Crystal & Symmetry & System & Functional & Remark & Result & experiment \\
\hline
NaAuO$_2$ & C2/m, monoclinic & - & HSE06 & - & theoretical E$_g$ (direct) 3.39 eV & - \\
SrCuRuO6 & C2 & - & r2SCAN+U & - & depth of the other spin channel's band edge below the valence band maximum 0.49 eV; E$_{CBM}$(opposite spin) − E$_{CBM}$ 0.35 eV & - \\
ordered RbGdTe$_{0.5}$S$_{1.5}$ & P3m1, trigonal & - & r2SCAN+rVV10 & - & E_above_hull 27 meV/atom; cohesive energy E$_c$ 4.73 eV atom⁻¹; theoretical density 4.95 g cm⁻³; formation energy with SOC -1.983 eV atom⁻¹ & - \\
spinel MgSc$_2$S$_4$ & - & (110) facet, terminated by half a layer of S, with half a layer of Sc, half a layer of S and MgScS$_2$ beneath, from the bulk band edges & HSE06 & - & surface IP 6.87 eV & - \\
V6MnNi & P4/mmm & - & r2SCAN+SOC & - & μ₀M_spin 0.07 T & - \\
amorphous 83ZrO$_2$-17WO$_3$ (mol%) & - & - & r2SCAN+rVV10 & a learned potential made the glass & high-frequency dielectric constant 4.56; static dielectric constant κ 22.9 & - \\
YNiSn$_3$ & I4mm, tetragonal & - & r2SCAN & - & reflectance at a wavelength of 450 nm 59 %; reflectance at a wavelength of 550 nm 63 %; reflectance at a wavelength of 633 nm 66 %; reflectance at a wavelength of 650 nm 65 % & - \\
Ag$_5$ZnF$_8$ & I$\bar{4}$, tetragonal & - & HSE06 & - & theoretical electronic band gap 1.69 eV & - \\
Cu2CdGeSeS3 & Cm & - & ensemble Monte Carlo (on r2SCAN's valleys corrected by HSE06) & - & drop in electron drift velocity from its peak to its value at twice the peak field 26 %; peak electron drift velocity 1.61 10⁷ cm/s; electric field to reach 90% of the maximum electron drift velocity 17 kV/cm; MC-simulated electron mobility μ$_n$ along the applied field 1100 cm²/(V s); field E$_p$ at the maximum of the electron velocity-field characteristic 24 kV/cm; ensemble-averaged electron energy at a field strength of 100 kV/cm 0.549 eV & - \\
Ba$_3$Rh$_3$CuIr$_2$Sn$_6$ & F222, orthorhombic & - & r2SCAN+SOC & doubtful: it includes the strain energy of another functional's geometry & ΔH$_{mix}$ relative to BaRhIrSn$_2$ (I$\bar{4}$m2) and BaRhCuSn$_2$ (I$\bar{4}$m2) -2.447 meV/atom & - \\
BaIrSi$_3$ & I4mm, tetragonal & - & r2SCAN & - & shortest Ir–Si bond length 2.43 angstrom; shortest Ba–Si bond length 3.25 angstrom & - \\
ZnWN$_2$ & P6$_3$/mmc, hexagonal & - & r2SCAN & - & stiffness coefficient c$_{11}$ 581 GPa; stiffness coefficient c$_{12}$ 210 GPa; stiffness coefficient c$_{13}$ 131 GPa; stiffness coefficient c$_{33}$ 514 GPa; stiffness coefficient c$_{44}$ 65.1 GPa & - \\
Ba5SrIn6 & Immm & - & r2SCAN & - & modulus of rigidity 15.3 GPa; Young's modulus 37.8 GPa; Poisson ratio (ν) 0.24; theoretical density 5.32 g cm⁻³; bulk modulus 23.8 GPa; universal anisotropy 0.79 & - \\
trigonal Hf$_2$N$_2$S (0001)/hexagonal ZnO (10$\bar{1}$0) & - & - & r2SCAN+rVV10 with HSE06 band edges & - & valence band discontinuity ΔE$_v$ (positive if higher in the film) 1.51 eV; conduction band discontinuity ΔE$_c$ (positive if higher in the film) 0.733 eV & - \\
Ti$_2$Pt & I4/mmm, tetragonal & - & r2SCAN & - & V/N 15.9 Å3/atom & - \\
ordered Cd$_{0.6}$Hg$_{0.2}$Zn$_{0.2}$S & P1, triclinic & neutral zinc antisite on the cadmium site (site 1 of 3), 30-atom host supercell, chemical potentials taken from the elemental phases & HSE06 & doubtful: it includes the strain energy of another functional's geometry & formation energy -0.30 eV & - \\
Ti$_3$NbC$_2$As$_2$ & P3m1, trigonal & - & r2SCAN & - & E$_F$-referenced center of mass of the occupied As 4s partial DOS -11.26 eV; As 4p PDOS per atom integrated over occupied states 3.7; E$_F$-referenced center of mass of the occupied As 4p partial DOS -3.36 eV & - \\
C15 NaPt$_2$ & Fd$\bar{3}$m, cubic & - & r2SCAN & - & ε$_2$^inter(3 eV) 9.2; ε$_2$^inter(5 eV) 3.4 & - \\
Cr$_2$RuS$_5$ & P$\bar{1}$, triclinic & - & r2SCAN+rVV10 & - & theoretical density 4.49 g cm⁻³; signed distance to the hull of all other phases (positive above) 185 meV/atom; cohesive energy E$_c$ 4.45 eV atom⁻¹; total DOS at the Fermi energy 0.09 per eV per atom & - \\
BaMg$_4$Ge$_3$ & P4/mmm, tetragonal & - & r2SCAN & - & L* value 76; CIELAB a* -1; b* -5; CIELAB chroma C* 5 & - \\
Bi2Ge2O7 & C2/m & - & r2SCAN & - & ΔH$_f$ -1.58 eV atom⁻¹ & - \\
C$_3$H$_{14}$AgClN$_6$OS$_3$ & P$\bar{1}$, triclinic & - & r2SCAN+rVV10 & - & stiffness coefficient c$_{45}$ 0.4 GPa; stiffness coefficient c$_{46}$ -1.8 GPa; stiffness coefficient c$_{56}$ -1.0 GPa & - \\
Ca6N3H2I & P-3m1 & - & r2SCAN & - & N 2p PDOS per atom integrated over occupied states 4.9; DOS-weighted average of E − E$_{VBM}$ over occupied N 2p states -0.56 eV; H 1s PDOS per atom integrated over occupied states 1.6; DOS-weighted average of E − E$_{VBM}$ over occupied H 1s states -3.19 eV; I 5p PDOS per atom integrated over occupied states 5.7; DOS-weighted average of E − E$_{VBM}$ over occupied I 5p states -3.03 eV & - \\
PdSb$_2$F$_{12}$ & P$\bar{1}$, triclinic & - & r2SCAN+rVV10 & - & average Pd Bader charge 1.28 e; average Sb Bader charge 3.38 e; average F Bader charge -0.67 e & - \\
TiV4O12 & P213 & element: O & r2SCAN+U & - & O vacancy formation energy E$_{vac}$ at the surface 0.26 eV & - \\
TaNbPd & P4/nmm, tetragonal & - & optPBE-vdW & - & near-Fermi-level density of states (DOS, window half-width ≈ 0.4 eV) 0.788 states/eV per atom & - \\
CsPrS2 & R-3m & Mg on Pr's site, in the growth that favours it most & r2SCAN+rVV10 with HSE06 band edges & further charges may be stable & formation energy with the Fermi level at midgap 1.10 eV & - \\
AgAl & P$\bar{6}$m2, hexagonal & - & r2SCAN & - & partial DOS of Ag 4d states at E$_F$ per eV and Ag atom 0.047; partial DOS of Al 3p states at E$_F$ per eV and Al atom 0.22 & - \\
VRuCo$_2$ & P4/mmm, tetragonal & - & r2SCAN & - & V/N 11.5 Å3/atom & - \\
FeP$_3$O$_{11}$ & C2/c, monoclinic & 300 K & r2SCAN+U & - & upper cut-off frequency enclosing 50% of the integrated spectral thermal conductivity κ(ω) for 100 nm grains 60 cm^-1; upper cut-off frequency enclosing 90% of the integrated spectral thermal conductivity κ(ω) for 100 nm grains 208 cm^-1 & - \\
MgAl$_2$GeAs$_4$ & I$\bar{4}$2m, tetragonal & temperature: 300 & Boltzmann equation in PET-MAD, on a structure that the potential relaxed and DFT didn't & - & ratio of coherences' conductivity κ$_C$ to total lattice thermal conductivity at room temperature (Boltzmann equation, machine-learned force field) 0.29 %; relative weight of the four-phonon channel in the scattering of phonons that carry heat, from MLIP-based Boltzmann transport at room temperature 9.8 %; cutoff MFP giving half of the total lattice thermal conductivity at room temperature by the BTE with a machine-learned force field 357.7 nm; κ$_{ph}$(300 K) along a from Boltzmann transport with a machine-learned force field 28.97 W m-1 K-1; lattice thermal conductivity along the b axis at room temperature from the Boltzmann transport equation with a machine-learning potential 28.97 W m-1 K-1; κ$_L$ along c at room temperature (MLIP-BTE) 27.53 W m-1 K-1 & - \\
Sr2GeSe4 & Ama2 & - & HSE06 & - & theoretical electronic band gap 2.70 eV & band gap 2.0 eV (optical) \\